Calculated properties

formula; symmetry; system; method; remark; result; experimental value
ZrB2(0001)/GaN(0001) interface; -; -; DFT-r2SCAN; "the cell has a built-in field; an idealized interface; this method failed its lab check on Si and Ge"; "barrier height for electrons (Φ_B,n) 1.13 eV; barrier height for hole injection from the contact 1.22 eV"; -
intermetallic FeNiIr2; P4/mmm, tetragonal; -; DFT-r2SCAN; -; unsigned on-site spin magnetic moment (Fe, w/ SOC) 3.21 μ_B; -
intermetallic CaMgZnGa2; I-4m2, tetragonal; -; DFT-r2SCAN; -; "CIE 1976 lightness 82; a* -8; CIELAB yellow-blue coordinate b* 8; CIE 1976 a,b chroma 12"; -
Ba4CoTa10O30; Imm2; -; r2SCAN+U; -; "E_above_hull 12 meV atom⁻¹; volumetric mass density 7.96 g/cm³; energy of formation including the spin-orbit interaction -3.253 eV atom⁻¹"; -
intermetallic ZnGaAl2; P63/mmc, hexagonal; -; DFT-r2SCAN; -; DOS at the Fermi level 0.32 per eV per atom; -
Cs2TiTeSe2; Cmcm, orthorhombic; -; r2SCAN+rVV10; -; "theoretical min. direct gap 1.14 eV; theoretical band gap including spin-orbit coupling 1.10 eV"; -
MnSbS2Cl; Pnma; -; r2SCAN+rVV10 and PBEsol+U; -; highest infrared-active longitudinal optical mode frequency 341 cm-1; -
CsC4O3N2H4I; P-1; -; DFT-r2SCAN; -; "I NQCC (absolute value) 97.4 MHz; highest I NQR frequency 28.7 MHz"; -
PbCo2(HPO4)(PO4)(OH)·H2O; P21/m; -; DFT-HSE06; -; theoretical electronic band gap 4.78 eV; -
manganese iron oxide (MnFe3O5); Cmcm, orthorhombic; -; r2SCAN+U and HSE06; -; ε_s 24.1; -
sodium mercury arsenide (NaHgAs); Fddd, orthorhombic; -; r2SCAN+rVV10 shifted to the HSE06 gap; -; "n_∞ 2.85; high-frequency dielectric constant ε_∞ 8.14; real part of the complex refractive index at 589 nm 3.52; optical anisotropy Δn in the long-wavelength limit 0.226; birefringence Δn at 589 nm 0.329; lowest photon energy with direct absorption coefficient α_dir ≥ 1 μm⁻¹ 1.93 eV"; -
Zn2Ti3O8; P4332; F on O's site, site 24e at 0.11 0.14 0.39, in the growth that favours it most; r2SCAN with HSE06 band edges; further charges may be stable; "formation energy at the VBM for charge state +1 -3.30 eV; formation energy at the VBM for charge state 0 0.56 eV"; -
thallium plutonium oxide (TlPu2O6); P-31m, trigonal; -; DFT-r2SCAN; -; "electron DOS effective mass 1.3 m_0; conduction band effective density of states N_c at 300 K 3.5e+19 cm^-3; splitting between the lowest CB and the next like-spin CB 0.82 eV; energy of the opposite-spin conduction band minimum above the CBM 0.39 eV; m_h 5.2 m_0; m*_DOS,h 7.8 m_0"; -
Si1−xSnx (x = 0.03125)/Si1−xGex (x = 0.5625) interface, coherently strained to (001)-oriented Si; -; -; HSE06 with spin–orbit coupling; -; "CBM of Si0.4375Ge0.5625 relative to Si0.96875Sn0.03125 0.209 eV; VBM of Si0.96875Sn0.03125 relative to Si0.4375Ge0.5625 -0.447 eV; theoretical band gap E_g of Si0.96875Sn0.03125 0.971 eV; theoretical band gap E_g of Si0.4375Ge0.5625 0.733 eV"; -
yttrium aluminum nitride (YAl7N8); Cm, monoclinic; (021) slab, Al4N3-terminated, with N beneath, from the bulk band edges; DFT-r2SCAN; -; surface ionisation energy 5.87 eV; -
cesium platinum telluride (Cs2Pt3Te4); Fmmm, orthorhombic; -; DFT-PBEsol; -; V/N 32.9 Å³ per atom; -
rhodium boride (RhB); P63/mmc, hexagonal; p-type conduction; r2SCAN with spin–orbit coupling; The undoped crystal's own electrons and holes change the coefficient by 10 μV/K or more up to 10²¹ per cm³ at 300 K, up to 10²¹ at 600 K and up to 10²¹ at 900 K, and the second set's often at heavier doping and lower temperature too. Those values hang on the overlap, and on giving electrons and holes the same relaxation time. r2SCAN can close a real gap. HSE06 gives these bands no gap; "thermoelectric power at 600 K and a carrier density of 1e+18 cm⁻³ 0 uV/K; thermoelectric power at 600 K and a carrier density of 1e+19 cm⁻³ 0 uV/K; thermoelectric power at 600 K and a carrier density of 1e+20 cm⁻³ 0 uV/K; thermoelectric power at 600 K and a carrier density of 1e+21 cm⁻³ 0 uV/K"; -
brownmillerite-type Ca2MnGaO5; Ima2, orthorhombic; V(Ca)^0 center, Ca-rich chemical potentials; r2SCAN+U; -; "defect formation energy (no ionic relaxation) 8.50 eV; change in total magnetic moment -2 μ_B"; -
BaGa(BO3)F2; P63/m; at 600 K; DFT-r2SCAN; -; "wavenumber below which modes carry 50% of the heat in a polycrystal with 100 nm grains 60 cm-1; wavenumber below which modes carry 90% of the heat in a polycrystal with 100 nm grains 288 cm-1"; -
In2Ga3As2Sb3; R3m, rhombohedral; +1% isotropic strain within the (10-10) plane; DFT-PBEsol; -; softest optical mode frequency at q = 0 (negative if unstable) 28.41 cm-1; -
intermetallic La2Rh2Zn3; C2/m, monoclinic; -; DFT-r2SCAN; metallic, and in good metals electrons carry most of the heat; "ratio of bulk modulus to shear modulus 3.09; longitudinal wave speed c_L 4.01 km s⁻¹; transverse speed of sound 1.91 km s⁻¹; mean sound velocity v_m 2.14 km s⁻¹; Debye temperature (Θ_D) 235 K; minimum lattice contribution to the thermal conductivity 0.59 W/mK"; -
GeS; P4/m, tetragonal; -; r2SCAN+rVV10; -; "electron DOS effective mass 1.1 m_0; conduction band effective density of states N_c at 300 K 2.9e+19 cm^-3; energy separation to the next conduction band 0.68 eV; m_h 2.3 m_0; m*_DOS,h 5.1 m_0; N_V (300 K) 2.9e+20 cm^-3"; GeS (orthorhombic layered, Pnma): hole mass 2.44 m_e (along c, 77 K, ARPES)
Ti2NiSi2; P4/mbm; -; DFT-HSE06; -; formation enthalpy -0.79 eV atom⁻¹; -
a-Zn0.6B0.4O1.2 gate dielectric on 4H-SiC; -; -; r2SCAN with hybrid band edges; a learned potential made the glass; hole barrier height 2.48 eV; -
intermetallic Mg7In4; P-6m2, hexagonal; -; DFT-r2SCAN; -; "unscreened Drude ħω_p 5.33 eV; minimum principal-axis bare plasma energy ħω_p,min 3.92 eV; lowest plasmon energy ħω_pl 11.37 eV; Q_LSP (−ε′/ε″) at 633 nm 0.57; solar absorptivity of the opaque material 27 %; daylight transmission at 10 nm thickness 10 %"; -
intermetallic Fe5RuIr6; Immm, orthorhombic; -; DFT-r2SCAN; -; "unsigned on-site spin magnetic moment (Fe, w/ SOC) 3.12 μ_B; unsigned on-site spin magnetic moment (Ru, w/ SOC) 0.89 μ_B; total spin mag. moment incl. SO coupling 1.80 μB per formula unit"; -
intermetallic TbZn12; I4/mmm, tetragonal; -; DFT-r2SCAN; -; "average QTAIM atomic volume of Tb 17.6 Å3; average QTAIM atomic volume of Zn 14.9 Å3"; -
bcc Fe; Im-3m; -; DFT-r2SCAN; -; K_0 174 GPa; bulk modulus 160 GPa (approximate)
manganese gallium oxide (MnGaO3); P63/mmc, hexagonal; constrained to the NiGaO3 lattice; DFT-HSE06; "doubtful: the run may have ended in a false, metastable or unconverged electronic or spin state; without LO-TO splitting"; top zone-centre optical mode 1481 cm-1; -
Cs2BaAs2O6; C2/m, monoclinic; -; DFT-r2SCAN; -; CBM effective mass 0.92 m_0; -
bismuth copper oxide (Bi3CuO6); P2/m, monoclinic; -; r2SCAN shifted to the HSE06 gap; -; "n(589 nm) at 4° from the a axis 1.97; refractive index (589 nm, nearly ⊥ ab plane) 2.60; real part of the refractive index for E ∥ b at 589 nm 2.85"; -
MgSeO3; Pnma; N on O's site, site 4c at 0.07 0.25 0.82, in the growth that favours it most; r2SCAN with HSE06 band edges; -; "formation energy at the VBM for charge state +1 3.36 eV; formation energy at the VBM for charge state 0 3.87 eV; formation energy at the VBM for charge state -1 6.08 eV"; -